When zinc-blende CdTe [F-43m] (under 1.5 GPa pressure) is calculated with PBEsol (remark: doubtful), the direction-averaged optical dielectric constant is 9.277 and the direction-averaged n(0) is 3.046. In the lab, CdTe (F-43m) at ambient pressure shows an electronic permittivity of 7.1 and a refractive index of 2.67 (infrared).
When Cu2O [Pn-3m] (at 15 GPa) is calculated with PBEsol (remark: doubtful), the direction-averaged optical dielectric constant is 12.18 and the direction-averaged n(0) is 3.490. When Cu2O (cubic, Pn-3m) at ambient pressure is measured, the electronic permittivity is 6.5. When Cu2O (cuprite, Pn-3m) at ambient pressure is measured, the refractive index is 2.849 (298 K, red light).
We ran PBE on rhombohedral MgSiO3 [R32] and found that its direction-averaged optical dielectric constant is 3.264, its direction-averaged n(0) is 1.806 and its double refraction (ne − no) is 0.011. Experiment gives MgSiO3 (Pbca) an electronic permittivity of 2.76 (along a, 60 K, polarised infrared reflectance). Experiment gives MgSiO3 (enstatite, Pbca) a size of the birefringence of 0.01 (at 589 nm). Experiment gives MgSiO3 (phase not stated) a refractive index of 1.65 (at 589 nm).
When w-BAs is calculated with AM05 (remark: doubtful), the direction-averaged optical dielectric constant is 9.623 and the direction-averaged n(0) is 3.102. When BAs (zincblende, F-43m) is measured, the refractive index is 3.04 (at 908 nm).